Calculated properties

We ran MACE-MPA-0 (machine-learned potential) on Nd2CuO4 [I4/mmm] and found that its average volume per atom is 14 Å3/atom. Experiment gives Nd2CuO4 (I4/mmm) a volume of 13.57 Å³/atom (293 K, diffraction).
We ran r2SCAN meta-GGA on BaSrCu$_3$O$_5$ (barium strontium copper oxide) [C2/m] (C2/m order with 100% unlike pairs) and found that its average volume per atom is 14 Å3/atom.
When MoW$_2$Te$_2$Se$_4$ [P-6m2] is calculated with r²SCAN+rVV10, the average volume per atom is 23 Å3/atom.
When Ga4GeSb2Se [I-42m] is calculated with r²SCAN+rVV10, the average volume per atom is 26 Å3/atom.